Q: What does r2SCAN give for a neutral tin-site vacancy in Ti$_{3}$Sn$_{7}$O$_{20}$ (Cmmm) (4l Wyckoff site, x = 0, y = 0.5, z = 0.1, tin-rich)?
A: The change in total magnetic moment is 0.0 μ_B.

Q: What does r2SCAN give for a CrNb$_{3}$S$_{6}$(10$\bar{1}$0) slab (P6$_{3}$22) (Nb$_{2}$S$_{4}$-terminated, with CrNb$_{2}$S$_{4}$ beneath and, on the other side, CrNb$_{2}$S$_{4}$-terminated, with CrNb$_{2}$S$_{4}$ beneath)?
A: The averaged surface energy E$_{surf}$ is 1.56 J m⁻² and the tensile surface stress averaged over both faces and all in-plane directions is 0.1 N/m.

Q: What does PBEsol give for AuCuF$_{6}$ (R$\bar{3}$) (shear strain of +4.5% between the [0001] and [11$\bar{2}$0] directions) (remark: without LO-TO splitting)?
A: The highest Γ-point phonon frequency is 559 cm^-1.

Task: estimate the r2SCAN result for Hf$_{2}$RhAl$_{3}$ (R$\bar{3}$m).
Answer: bulk elastic modulus 152 GPa

Q: What does r2SCAN give for Y$_{2}$MoO$_{6}$ (I4$_{1}$/acd)?
A: The bulk elastic modulus is 124 GPa.

Task: estimate the r2SCAN+rVV10 result for In-Zn-Ga-Si-O glass (cation ratio In:Zn:Ga:Si = 65:18:11:6) (remark: a learned potential made the glass).
Answer: specific heat capacity in the harmonic approximation at 100 K 0.180 kJ/(kg K), specific heat capacity in the harmonic approximation at 150 K 0.261 kJ/(kg K), specific heat capacity in the harmonic approximation at 200 K 0.322 kJ/(kg K), specific heat capacity in the harmonic approximation at 250 K 0.367 kJ/(kg K), specific heat capacity in the harmonic approximation at 300 K 0.399 kJ/(kg K) and specific heat capacity in the harmonic approximation at 400 K 0.440 kJ/(kg K)

Q: What does HSE06 + spin-orbit coupling give for conduction electrons in La$_{3}$AuSnS$_{7}$ (P6$_{3}$)?
A: The S at carrier concentration 1e+18 cm⁻³ and T = 600 K is -638 μV/K, the S at carrier concentration 1e+19 cm⁻³ and T = 600 K is -441 μV/K, the S at carrier concentration 1e+20 cm⁻³ and T = 600 K is -249 μV/K and the S at carrier concentration 1e+21 cm⁻³ and T = 600 K is -83 μV/K.

Task: estimate the r2SCAN result for HgGaAlS3Se (P1) (-3% biaxial strain in the (010) plane, other dimensions held).
Answer: mean nearest-neighbour (NN) spacing 2.308 Å, shortest Hg–X distance (X in the first shell) 2.533 Å and longest Hg–X distance (X = first-shell neighbor) 2.612 Å

Task: estimate the r2SCAN+rVV10 shifted to the HSE06 gap result for C$_{32}$H$_{30}$Cl$_{2}$N$_{6}$Pd (C2).
Answer: direct absorption edge (α = 1 μm⁻¹) 4.50 eV, computed energy difference ΔE (absorption onset minus band gap) 0.09 eV, direct absorption edge (α = 10 μm⁻¹) 4.64 eV, direct-transition absorption coefficient α(589 nm) 0.00 per μm and limiting efficiency of a 0.5-micrometre-thick solar cell based on the direct absorption spectrum 0.0 %

Q: What does r2SCAN + spin-orbit coupling give for ordered W$_{0.75}$Mo$_{0.25}$SeS (P3m1) (remark: The undoped crystal's own electrons and holes change the coefficient by 10 μV/K or more up to 10¹⁹ per cm³ at 900 K, and the second set's often at heavier doping and lower temperature too. Those values hang on the gap, and on giving electrons and holes the same relaxation time. r2SCAN usually makes a gap too narrow. HSE06 gives these bands a gap of 0.95 eV)?
A: The intrinsic carrier density at 600 K is 5.5e+16 per cm³ and the intrinsic carrier density at 900 K is 1.1e+18 per cm³.

Task: estimate the r2SCAN shifted to the HSE06 gap result for AgRhSe$_{2}$ (P6$_{3}$/mmc).
Answer: real part of the refractive index at 589 nm with the electric field perpendicular to c 4.63 and RI at 589 nm (along c) 3.68

Q: What does r2SCAN give for Rb$_{2}$Li$_{2}$GeO$_{4}$ (P$\bar{1}$)?
A: The F$_{vib}$ including zero-point energy at 50 K is 61 meV/atom, the F$_{vib}$ including zero-point energy at 100 K is 58 meV/atom, the F$_{vib}$ including zero-point energy at 200 K is 44 meV/atom, the F$_{vib}$ including zero-point energy at 298 K is 23 meV/atom, the F$_{vib}$ including zero-point energy at 600 K is -79 meV/atom and the F$_{vib}$ including zero-point energy at 1000 K is -269 meV/atom.

When YAsO4 (I41/amd) is measured, the highest zone-centre phonon is 888 cm⁻¹ (powder, Raman).
Task: estimate the r2SCAN result for chernovite (yttrium orthoarsenate) (remark: without LO-TO splitting).
Answer: highest Γ-point phonon frequency 887 cm^-1

Experiment gives Bi (R-3m) a volume of 35.39 Å³/atom (diffraction).
Q: What does PET-OMAD-S (machine-learned potential) give for Bi (elemental bismuth) (Pnma) (Pnma starting geometry)?
A: The mean atomic volume is 32.6 Å³ per atom.

Task: estimate the r2SCAN + spin-orbit coupling result for mobile holes (h⁺) in AuPS$_{4}$ (P$\bar{1}$) (remark: The undoped crystal's own electrons and holes change the coefficient by 10 μV/K or more up to 10¹⁸ per cm³ at 900 K, and the second set's often at heavier doping and lower temperature too. Those values hang on the gap, and on giving electrons and holes the same relaxation time. r2SCAN usually makes a gap too narrow. HSE06 gives these bands a gap of 1.90 eV).
Answer: peak relaxation-time-normalized power factor at 300 K 4.6 ×10¹⁰ W/(m K² s), peak relaxation-time-normalized power factor at 600 K 12 ×10¹⁰ W/(m K² s) and peak relaxation-time-normalized power factor at 900 K 16 ×10¹⁰ W/(m K² s)

Q: What does r2SCAN give for ScCuNiSn (F$\bar{4}$3m)?
A: The EPC constant λ is 0.315 and the average distance an electron travels between collisions at 300 K is 6.689 nm.

Q: What does SOGGA give for Hg$_{4}$Zn$_{2}$S$_{3}$Te$_{3}$ (P3m1) (at a pressure of 1.5 GPa)?
A: The mean atomic volume is 26.6 Å³ per atom.

Task: estimate the PBE0 result for Ca$_{12}$Al$_{14}$O$_{33}$ (dodecacalcium hepta-aluminate) (I$\bar{4}$) (remark: the highest of several in any direction).
Answer: zone-centre longitudinal optic mode frequency 935 cm^-1

Q: What does r2SCAN+rVV10 give for NaScSnO4 (Pmc21)?
A: The calculated density is 5.04 g cm⁻³, the energy relative to the most stable decomposition products is 6 meV/atom and the crystal binding energy relative to isolated atoms is 5.55 eV/atom.

Q: What does r2SCAN give for Sc6WO12 (R-3)?
A: The static dielectric constant is 30.1.

Q: What does r2SCAN with hybrid band edges give for the interface between a-Si$_{0.6}$Nb$_{0.4}$O$_{2.2}$ and 4H-SiC (remark: a learned potential made the glass; this method failed a lab check: barrier for electrons)?
A: The conduction band step from the semiconductor to the insulator is 0.593 eV.

Task: estimate the HSE06 result for an Y$_{6}$TeO$_{12}$(21$\bar{3}$4) slab (R$\bar{3}$) (Y$_{2}$O$_{3}$-terminated, with Y$_{2}$TeO$_{6}$ beneath, from the bulk band edges).
Answer: surface ionization potential (IP) 6.36 eV

Q: What does r2SCAN with HSE06's shift give for Zn-In-Zr-O glass (cation ratio Zn:In:Zr = 64:22:14) (remark: a learned potential made the glass)?
A: The real part of the refractive index at 633 nm is 2.093.

Task: estimate the r2SCAN result for SrLaMgNbO$_{6}$ (I$\bar{4}$).
Answer: computed electronic band gap 4.04 eV

Q: What does r2SCAN give for Zr$_{2}$Pt$_{3}$Al$_{5}$ (Cmc2$_{1}$)?
A: The N(E$_{F}$) including spin-orbit coupling is 0.39 per eV per atom and the spin-orbit-corrected cohesive energy E$_{coh}$ is 5.50 eV/atom.

Task: estimate the AK13 result for NaAg3ZrS4 (P-43m).
Answer: ε$_{∞}$ (isotropic average) 4.175, long-wavelength refractive index n$_{∞}$ averaged over polarisation directions 2.043 and signed birefringence (n$_{ε}$ − n$_{ω}$) 0.000

Q: What does r2SCAN give for Zn8Al (I4/mmm)?
A: The formation energy is 0.03 eV/atom.

Task: estimate the r2SCAN result for SrAg$_{2}$Sn$_{2}$ (I4/mmm).
Answer: Im ε$_{inter}$ at ħω = 3 eV 8.2 and Im ε$_{inter}$ at ħω = 5 eV 4.5

Q: What does r2SCAN+rVV10 give for Ba$_{2}$MgAsP (Cmc2$_{1}$) (evaluated at temperature T = 300 K)?
A: The median velocity of phonons carrying heat along the worst-conducting direction is 1.7 km s⁻¹ and the median lifetime of the phonons responsible for heat conduction along the hardest heat-flow direction is 25 ps.

Q: What does r2SCAN+rVV10 give for an AgGaGeSiP$_{4}$(1 0 0) slab (I$\bar{4}$)?
A: The surface ionization potential (IP) is 5.23 eV.

Task: estimate the r2SCAN result for VFe (Pm-3m).
Answer: electronic DOS at the Fermi energy 0.81 per eV per atom

Q: What does r2SCAN give for Nb$_{2}$Sn (P6$_{3}$/mmc)?
A: The calculated density is 8.84 g cm⁻³, the energy relative to the most stable decomposition products is 154 meV/atom, the crystal binding energy relative to isolated atoms is 5.43 eV/atom and the DOS at E$_{F}$ is 0.90 per eV per atom.